First-principles data

As measured, WP2 (Cmc21) has a Sommerfeld coefficient of 1.5 mJ/(mol K²) (at low temperatures, by heat capacity, on single crystals).
Task: estimate the PBEsol + SOC result for β-tungsten diphosphide.
Answer: λ 0.21, partial λ of the lowest three phonon branches relative to λ_tot 26 %, superconducting critical temperature T_c 0.00 K, T_c (anisotropic) 0.00 K, phonon-enhanced Sommerfeld coefficient 1.7 mJ/(K² mol of formula units) and total DOS at the Fermi level (both spins) 0.20 per eV per atom

Measurements on PtGe (Pnma) find a superconducting temperature of 0.4 K (B31) and a Sommerfeld coefficient of 1.39 mJ/(mol K²) (below 6 K, from the heat capacity, on a polycrystal).
Task: estimate the PBEsol + SOC result for orthorhombic platinum monogermanide.
Answer: λ 0.35, partial λ of the lowest three phonon branches relative to λ_tot 27 %, superconducting critical temperature T_c 0.00 K, T_c (anisotropic) 0.00 K, phonon-enhanced Sommerfeld coefficient 1.7 mJ/(K² mol of formula units) and total DOS at the Fermi level (both spins) 0.26 per eV per atom